Calculated properties

Compound & Space group & Case & lab value & Functional & Remark & Result \\
\hline
ZrNCl & R-3m & - & band gap = 2.5 eV & an optimally tuned hybrid with spin-orbit coupling & - & calculated bandgap energy 2.91 eV \\
Ge1 Te1 & Pmmn, No. 59 & - & Ge1 Te1 (R3m): shear modulus = 23.4 GPa (ultrasonic pulse-echo time of flight), density = 6.14 g/cm³, bulk modulus = 36.7 GPa (resonant ultrasound spectroscopy at room temperature); Ge1 Te1 (rhombohedral, R3m): Young's modulus = 58.5 GPa (ceramic, 300 K, derived from ultrasonic sound velocities), Poisson's ratio = 0.25 (ceramic, 300 K, derived from ultrasonic sound velocities) & r2SCAN+rVV10 & - & modulus of elasticity in shear 33.4 GPa; elastic modulus 76.5 GPa; Poisson ratio 0.15; density 6.22 g cm⁻³; bulk modulus of elasticity 33.2 GPa; elastic anisotropy (universal index) 1.6 \\
C2H12O4S & P21/c & - & - & r2SCAN+rVV10 & - & mean Bader charge on carbon atoms -0.21 e; mean Bader charge on hydrogen atoms 0.36 e; mean Bader charge on oxygen atoms -1.30 e; mean Bader charge on sulfur atoms 1.26 e \\
K2 Mg1 S6 Zr2 & C2/m, No. 12 & - & - & r2SCAN+rVV10 & - & E$_f$ -1.79 eV atom⁻¹ \\
Cd1 Hg2 S4 Zn1 & Cm, No. 8 & -1.5% [100] uniaxial strain & - & HISS+SOC & - & calculated bandgap energy 1.83 eV \\
Ba2 O5 Sc2 & P4/mmm, No. 123 & hole transport & - & r2SCAN with spin–orbit coupling & - & peak τ-scaled power factor σS²/τ at 300 K under the constraint abs(S) ≥ 100 μV K⁻¹ 9.0 ×10¹⁰ W/(m K² s) \\
Hg1 Na2 S2 & I4/mmm, No. 139 & - & - & r²SCAN & without LO-TO splitting & highest Γ-point phonon frequency 372 cm⁻¹ \\
Pr3TaO7 & Cmcm & - & - & HSE06 & - & electronic part of the relative permittivity (ε$_{el}$) 4.20; refraction index 2.05; birefringence Δn 0.018; reflectivity below the band gap 0.118; α$_{el}$ 19.9 Å³ per formula unit \\
GaN/In$_{0.0625}$Al$_{0.8125}$Ga$_{0.125}$N heterostructure grown on GaN(0001) & - & - & - & HSE06 with spin–orbit coupling & - & conduction band offset ΔE$_c$ (positive if lower in the first layer) 0.777 eV; calculated energy gap of the first layer 3.22 eV; calculated energy gap of the second layer 4.46 eV \\
Au1 Y6 Zn2 & Immm, No. 71 & - & - & r²SCAN & - & mean Y Bader volume 22.3 Å^3; mean Au Bader volume 43.6 Å^3; mean Zn Bader volume 29.9 Å^3 \\
At1 Br5 Na6 & C2/m, No. 12 & - & - & HSE06 & - & calculated bandgap energy 4.54 eV \\
F1 O4 P1 Zr1 & C2/c, No. 15 & - & - & r2SCAN shifted to the HSE06 gap & - & long-wavelength limit of the optical refractive index n$_∞$ 1.68; electronic part of the relative permittivity (ε$_{el}$) 2.82; n(589 nm) 1.70; static electronic birefringence 0.092; birefringence Δn at 589 nm 0.101; V$_d$ 47 \\
Rb2HgF6 & Fm-3m & - & - & r²SCAN & - & volume 18.2 Å3/atom \\
In2 N3 Sc1 & P$\bar{3}$m1, No. 164 & - & - & GGA-PBEsol & - & C$_{13}$ 100.1 GPa; C$_{33}$ 354.3 GPa; C$_{44}$ 92.18 GPa; Poisson's ratio (Voigt–Reuss–Hill average) 0.257; longitudinal sound velocity v$_l$ (polycrystalline) 6.817 km s⁻¹; transverse elastic wave velocity in the polycrystal 3.897 km s⁻¹ \\
Ba2 In1 Pt2 & C2/c, No. 15 & - & - & r²SCAN & - & occupation n_5p per Ba atom 6.0; band center ε_5p − E$_F$ of occupied Ba states -13.82 eV; occupation n_5d per Pt atom 9.3; band center ε_5d − E$_F$ of occupied Pt states -2.93 eV; occupation n_5s per In atom 1.5; band center ε_5s − E$_F$ of occupied In states -5.50 eV \\
Pr5C2Br9 & P21/c & - & volume = 29.50 Å³/atom (diffraction) & r2SCAN+rVV10 & - & volume 29.9 Å3/atom \\
Fe4 Hf5 Rh1 & P4/mmm, No. 123 & - & - & r²SCAN & - & DOS(E$_F$) (with SOC) 0.38 per eV per atom; cohesive energy E$_c$ including the spin-orbit interaction 5.69 eV atom⁻¹ \\
Nb3 Se8 W1 & P6$_3$/mmc, No. 194 & - & - & r2SCAN+rVV10 & - & exfoliation energy (E$_{exf}$) 24.8 meV/Å²; exfoliation energy without dispersion correction 5.75 meV/Å² \\
Cu2 O12 S3 & R$\bar{3}$, No. 148 & - & - & r²SCAN & - & width of the fully spin-polarized energy window below the VBM 0.07 eV; conduction band edge splitting ΔE$_c$ between spin channels 6.11 eV \\
Ru2ZrGa & P4/mmm & - & - & r²SCAN & - & Drude plasma frequency 4.82 eV; v$_F$,rms 5.45 ×10⁵ m/s; ρλ 12.5 ×10⁻¹⁶ Ω m²; lowest plasma frequency ω$_p$ 4.53 eV; Drude plasma energy (maximum over directions) 4.96 eV; resistivity–mean free path product along the best axis 11.3 ×10⁻¹⁶ Ω m² \\
Bi1 Br1 O2 Pb1 & Cmcm, No. 63 & - & - & r²SCAN & - & occupation n_6p per Bi atom 1.4; VBM-referenced center of mass of the occupied Bi 6p partial DOS -3.33 eV; occupation n_2p per O atom 4.9; VBM-referenced center of mass of the occupied O 2p partial DOS -2.57 eV; occupation n_4p per Br atom 5.5; VBM-referenced center of mass of the occupied Br 4p partial DOS -1.59 eV \\
interface between Ga and Si(110) & - & - & Ga on Si: Schottky barrier for electrons = 0.78 eV (single crystal, (111) face, 298 K, cleaved surface, 1 monolayer Ga coverage) & r2SCAN with HSE06 band edges & - & barrier height Φ$_{Bn}$ 0.74 eV; barrier height Φ$_{Bp}$ 0.38 eV \\
Al1 B1 W1 & Cmcm, No. 63 & - & - & r²SCAN & - & colour parameter L* 69; a* coordinate in CIELAB color space 0.00; CIELAB b* -6; C* (CIELAB color) 6 \\
Hf2 S4 Se2 Sn1 & P3m1, No. 156 & +0.75% equibiaxial strain in (0001) & - & HSE06+D3(BJ) & - & calculated E$_g$^dir 2.147 eV; median optical excitation energy 5.703 eV \\
F6 K1 Sn2 Tl1 & C2/c, No. 15 & - & - & r²SCAN & - & occupation n_5s per Sn atom 1.5; VBM-referenced center of mass of the occupied Sn 5s partial DOS -3.49 eV; occupation n_5p per Sn atom 1.0; VBM-referenced center of mass of the occupied Sn 5p partial DOS -3.11 eV; occupation n_2p per F atom 5.6; VBM-referenced center of mass of the occupied F 2p partial DOS -3.67 eV \\
Ba2 Bi1 O6 Yb1 & R$\bar{3}$, No. 148 & absolute temperature 300 K & - & r²SCAN & - & third- to second-order force ratio F$_3$/F$_2$ in percent at classical thermal displacements 16; four-phonon percentage of the total scattering rate of heat-carrying phonons 23; off-diagonal contribution to lattice thermal conductivity in percent 15 \\
Cs2UNp2Se6 & C2/m & - & - & r2SCAN+rVV10 & - & volume 36.1 Å3/atom \\
In1 Mn1 Sc1 Se3(1 1 0) & Cmcm, No. 63 & 7.4 Å thick & - & HSE06 & not the ground state; doubtful: it includes the strain energy of another functional's geometry & surface energy 0.36 J/m^2 \\
C4 Rh1 Sc3(0 1 0) & C2/m, No. 12 & outermost layer Sc, subsurface 2 C & - & r²SCAN & - & work function φ 2.00 eV \\
Hg1 La2 O8 Os1 & C2/m, No. 12 & - & - & r²SCAN & - & calculated minimum vertical band gap in the presence of SOC 1.22 eV \\
BaRh4Sb2O12 & I4/m & - & - & r²SCAN & - & EFG V$_{zz}$ (Ba) 11.9 ×10²¹ V/m²; EFG asymmetry parameter η at the Ba site 0.00; size of the Ba NMR quadrupolar coupling C$_Q$ 67.7 MHz; highest ν$_{NQR}$(Ba) 33.9 MHz; EFG V$_{zz}$ (Rh) -4.38 ×10²¹ V/m²; EFG asymmetry parameter η at the Rh site 0.99 \\
Au2 Br1 Cl1 Rb4 & P2/m, No. 10 & - & - & r2SCAN+rVV10 & - & energy separation ΔE to the next valence band 0.12 eV \\